1. YPt2B [#180], electron transport: r2SCAN+SOC (remark: The undoped crystal's own electrons and holes change the coefficient by 10 μV/K or more up to 10²⁰ per cm³ at 300 K, up to 10²¹ at 600 K and up to 10²¹ at 900 K, and the second set's often at heavier doping and lower temperature too. Those values hang on the overlap, and on giving electrons and holes the same relaxation time. r2SCAN can close a real gap. HSE06 gives these bands no gap) Seebeck coefficient S at T = 900 K and doping concentration 1e+18 cm⁻³ -30 uV/K, Seebeck coefficient S at T = 900 K and doping concentration 1e+19 cm⁻³ -30 uV/K, Seebeck coefficient S at T = 900 K and doping concentration 1e+20 cm⁻³ -34 uV/K, Seebeck coefficient S at T = 900 K and doping concentration 1e+21 cm⁻³ -59 uV/K
2. Ba2Bi3 [#71]: r2SCAN+rVV10 modulus of elasticity in shear 18.3 GPa, Young's modulus 47.1 GPa, Poisson's ratio σ 0.29, mass density 7.78 g/cm3, inverse volume compressibility 36.9 GPa, universal anisotropy index A^U 0.65
3. Bi2Ge2O7 [#12]: r²SCAN (remark: has imaginary modes) largest imaginary phonon frequency -60 cm⁻¹, maximum phonon frequency 945 cm⁻¹, highest LO phonon frequency at Γ 945 cm⁻¹
4. CaAu2In2 [#11]: r²SCAN elastic constant C46 -1.9 GPa
5. PtRhO2 [#166]: r²SCAN orbital-resolved DOS at EF for Pt 5d (eV⁻¹ per Pt atom) 0.26, orbital-resolved DOS at EF for Rh 4d (eV⁻¹ per Rh atom) 0.012, orbital-resolved DOS at EF for O 2p (eV⁻¹ per O atom) 0.009
6. SbAsS3 [#62], electron transport: r2SCAN+SOC Seebeck coefficient S at T = 300 K and doping concentration 1e+18 cm⁻³ -486 uV/K, Seebeck coefficient S at T = 300 K and doping concentration 1e+19 cm⁻³ -302 uV/K, Seebeck coefficient S at T = 300 K and doping concentration 1e+20 cm⁻³ -154 uV/K, Seebeck coefficient S at T = 300 K and doping concentration 1e+21 cm⁻³ -55 uV/K
7. Cu2ZnSnS4 [I-4]: HSE06 minimum vertical separation between the two lowest conduction bands near the CBM (HSE06, up to 5 eV) 1.56 eV
8. Cu2Al2Se3S [#5], vanadium at the copper position: HSE06 (+1/0) defect level above the top of the valence band 1.74 eV, donor ionization energy (+1/0) 0.72 eV, acceptor ionization energy (0/-1) 2.46 eV, (0/-1) defect level below the bottom of the conduction band 0.00 eV
9. zinc-blende AlSb, (111)-plane biaxial strain: +2%: PET-OMat-S+D3(BJ) (machine-learned potential) mean atomic volume 30 A^3/atom [experimental value: unstrained AlSb (F-43m): volume 28.86 Å³/atom (diffraction)]
10. Sr6YCr(BO3)6 [#148]: r2SCAN+U shifted to the HSE06 gap refractive index perpendicular to the c axis at 589 nm 1.74, refractive index n in the crystallographic c direction at λ = 589 nm 1.76
11. CaYAgTe2Se [#63]: HSE06 calculated Eg (direct) 1.79 eV, calculated energy gap including spin-orbit interaction 1.31 eV, calculated lowest direct energy gap with spin–orbit effects 1.62 eV
12. Zr2CuAg [#99]: r²SCAN elastic constant C11 166 GPa, elastic constant C12 84.6 GPa, elastic constant C13 101 GPa, elastic constant C33 162 GPa, elastic constant C44 65.7 GPa, elastic constant C66 62.1 GPa
13. LiCu6In [#187]: r²SCAN mass density 8.090 g/cm3, average nearest-neighbour interatomic distance 2.568 angstrom, a-axis length 5.284 angstrom, lattice constant c 4.271 angstrom, mean bond length between the Li site and its 12 nearest neighbours 2.641 angstrom
14. Rb4VSe4 [P42/nmc]: r2SCAN+rVV10 shifted to the HSE06 gap refractive index perpendicular to the c axis at 589 nm 2.04, refractive index n in the crystallographic c direction at λ = 589 nm 2.05
15. Cu2NiO4 [#12]: HSE06 calculated Eg (direct) 1.90 eV
16. MgHg4Zn2Te7 [#44]: PBEsol+D3 (remark: doubtful: it includes the strain energy of another functional's geometry) E_f -0.2 eV per atom